Computed values

Formula & Symmetry & Case & experimental value & Theory & Remark & Result \\
\hline
Cu$_{2}$ZnSn$_{0.375}$Ge$_{0.625}$S$_{4}$ & No. 31 & random substitutional alloy & - & r2SCAN & - & mixing energy 3.3 meV per atom; interaction parameter of mixing Ω$_{mix}$ 0.112 eV per shared site; volumetric mass density 4.48 g/cm^3; excess volume relative to Vegard's law 0.0 % \\
cubic InP(110) covered by tetragonal Nd$_{2}$O$_{2}$Te(103) & - & - & - & r2SCAN+rVV10 & - & W$_{sep}$ 0.713 J/m2; smallest cross-interface atomic separation 2.21 Å; interface dipole potential -0.857 eV \\
Y$_{3}$MgAlS$_{7}$ & No. 173 & - & - & r2SCAN & - & Y-projected ⟨ω$_{ph}$⟩ 133 cm⁻¹; Mg-projected ⟨ω$_{ph}$⟩ 266 cm⁻¹; Al-projected ⟨ω$_{ph}$⟩ 339 cm⁻¹; S-projected ⟨ω$_{ph}$⟩ 242 cm⁻¹ \\
Cd$_{4}$Zn$_{3}$S$_{6}$Se & No. 160 & - & - & SevenNet-l3i5 (machine-learned potential) & - & lowest zone-centre optic mode frequency (negative when imaginary) 22.61 cm⁻¹ \\
HgCdTe$_{2}$ & No. 8 & - & - & r2SCAN+rVV10 & - & calculated smallest direct gap including spin–orbit coupling (SOC) 0.08 eV \\
Sr2CaTeO6 & R-3 & - & Sr2CaTeO6 (P21/c): volume 13.91 Å³/atom (diffraction) & r2SCAN & - & atomic volume 13.9 Å³/atom \\
Sr$_{3}$Cu$_{2}$RhO$_{9}$ & No. 164 & - & - & r2SCAN & With all its spins parallel, the crystal lies 35 meV per spin above this order in r2SCAN, which is far less than in the model. So its spins don't follow the model, and none of these values can be relied on & mean atomic spin moment of copper including its induced spin density 0.77 Bohr magnetons; mean atomic spin moment of rhodium including its induced spin density 3 Bohr magnetons \\
Pd$_{4}$TlSb$_{2}$As & No. 44 & - & - & r2SCAN & - & zz component of the Tl electric-field-gradient tensor in its principal axis system -6.70 ×10²¹ V/m²; Tl quadrupolar asymmetry parameter η$_{Q}$ 0.43; zz component of the Sb electric-field-gradient tensor in its principal axis system 3.66 ×10²¹ V/m²; Sb quadrupolar asymmetry parameter η$_{Q}$ 0.49; Sb NQCC (absolute value) 48.1 MHz; maximum antimony nuclear quadrupole resonance (NQR) frequency 13.8 MHz \\
CaMg$_{2}$Ag$_{2}$ & No. 139 & under biaxial strain of +2% in the (100) plane & - & PET-OMat-S (machine-learned potential) & - & lowest zone-centre optic mode frequency (negative when imaginary) 74.56 cm⁻¹ \\
SnTe$_{2}$ & No. 205 & under biaxial strain of -1.5% in the (111) plane & - & PET-OMat-S (machine-learned potential) & - & elastic strain energy 1.186 meV per atom; average of the two in-plane principal stresses (tension taken as positive) -0.354 GPa \\
HfRhIrAl & No. 119 & - & - & r2SCAN & - & unscreened intraband plasma energy 4.97 eV; minimum unscreened ħω_p over polarizations 1.28 eV; lowest plasmon energy 18.43 eV; solar absorptivity of the opaque material 44 %; visible light transmittance of a 10 nm film 24 %; hyperbolic window width 1.34 eV \\
ZrCuSiAs & No. 129 & - & - & r2SCAN & - & ħω_ph at 50% of cumulative ρ(77 K) 21 meV \\